DFT results

MgCd(SCN)4 (Pc) | r2SCAN meta-GGA | mass density 1.88 g/cm³ | energy above the lowest-energy combination of other phases 272 meV/atom | cohesive energy Ec 4.67 eV/atom
Ta3Co2B3Te (C2/m), double counting: fixed, kelvin: 600 | PBEsol+DMFT at 600 K with a fixed double counting | magnetic-ion character at the poorer band edge in DMFT, set to 0 if gapless or if a wide band determines the gap 0.0 %
Na2HfO3 (C2/m) | r2SCAN+rVV10 | static k value 11.8
LuHI2 (R3m) | HSE06 hybrid DFT | calculated energy gap 3.73 eV
RbKCdSiS4 (I-4), wavelength: 1064 | crystal optics for second-harmonic generation (r2SCAN's bands, shifted to HSE06's gap) | birefringence at 1064 nm 0.075 | shortest phase-matched second-harmonic wavelength 507 nm
diamond (C), under uniaxial strain of -1% in the [001] direction | GGA-PBE | lowest ω_opt(Γ) (< 0 if imaginary) 1302 cm^-1
delta-HAlO2 (Pmn2_1) | GGA-PBEsol | transverse wave speed cT in a polycrystalline solid 6.525 km s⁻¹ | θD from elastic constants 1119 K [expt.: transverse speed of sound 6.41 km/s (single crystal, 295 K, Brillouin scattering)]
Y2CuO4 (Cmce) | GGA-PBEsol | mass density 5.91 g/cm³ | DOS(EF) 0.13 per eV per atom